Calculated properties

Formula & Space group & Case & Theory & Remark & Result & expt. \\
\hline
KLaPdO$_3$ & C2/m, no. 12 & negative charge carriers (e⁻) & HSE06 + spin-orbit coupling & - & Seebeck coefficient S at T = 600 K and doping concentration 1e+18 cm⁻³ -654 μV K⁻¹; Seebeck coefficient S at T = 600 K and doping concentration 1e+19 cm⁻³ -456 μV K⁻¹; Seebeck coefficient S at T = 600 K and doping concentration 1e+20 cm⁻³ -261 μV K⁻¹; Seebeck coefficient S at T = 600 K and doping concentration 1e+21 cm⁻³ -90 μV K⁻¹ & - \\
Ag2MoO4 & Fd-3m & - & r²SCAN+D4 & - & heat of formation -1.34 eV atom⁻¹ & formation enthalpy = -840.9 kJ/mol \\
Sc$_5$Sb$_3$ & P6$_3$/mcm, no. 193 & - & r²SCAN & - & net magnetization 0.17 μ_B/atom & - \\
HfFeAl & Amm2, no. 38 & - & r²SCAN & - & mass density 9.24 g cm⁻³; signed distance to the hull of all other phases (positive above) 9 meV/atom; cohesive energy E$_c$ 5.26 eV atom⁻¹; DOS at E$_F$ 0.56 per eV per atom & - \\
alpha-N & Pa$\bar{3}$, no. 205 & started as P213 & HSE06+D3 & doubtful: two programs disagree under rev-vdW-DF2 & length of lattice vector a 5.546 Å & a = 5.659 Å (α-N, stable below 20 K) \\
Fr2CdS2 & Ibam & - & r²SCAN+rVV10 shifted to the HSE06 gap & - & absorption threshold for vertical transitions at α = 1 μm⁻¹ 3.01 eV; calculated onset energy in excess of the band gap E$_g$ 0.12 eV; absorption threshold for vertical transitions at α = 10 μm⁻¹ 4.11 eV; optical absorption coefficient for vertical transitions at a wavelength of 589 nm 0.00 per μm; maximum theoretical PV efficiency for a 0.5-micrometer-thick absorber (direct absorption only) 4.2 % & - \\
B$_2$NP & I$\bar{4}$2d, no. 122 & - & GFN1-xTB (tight binding) & - & lowest optical phonon frequency at Γ (imaginary shown as negative) 377.9 cm-1 & - \\
Cd$_2$Hg$_2$Mg$_3$Zn$_3$Se$_{10}$ & Pm, no. 6 & - & GGA-PBEsol & - & volume per atom 26.0 Å³/atom & - \\
MgCuSn & P6$_3$mc, no. 186 & - & r²SCAN & - & mean Bader charge on magnesium atoms 1.58 e; mean Bader charge on copper atoms -0.81 e; mean Bader charge on tin atoms -0.77 e & - \\
amorphous Ge9Te53S38 & - & - & r²SCAN with HSE06's shift & a learned potential made the glass; this method failed a lab check: Tauc gap, between like materials & calculated Tauc band gap 0.798 eV & - \\
CsLuS$_2$ & R$\bar{3}$m, no. 166 & negative charge carriers (e⁻) & HSE06 + spin-orbit coupling & - & Seebeck coefficient S at T = 300 K and doping concentration 1e+18 cm⁻³ -502 μV K⁻¹; Seebeck coefficient S at T = 300 K and doping concentration 1e+19 cm⁻³ -306 μV K⁻¹; Seebeck coefficient S at T = 300 K and doping concentration 1e+20 cm⁻³ -130 μV K⁻¹; Seebeck coefficient S at T = 300 K and doping concentration 1e+21 cm⁻³ -33 μV K⁻¹ & - \\
Sr$_2$ZrSnO$_6$ & P2$_1$/c, no. 14 & - & rigid-ion Morse (force field) & - & volume per atom 13.7 Å³/atom & - \\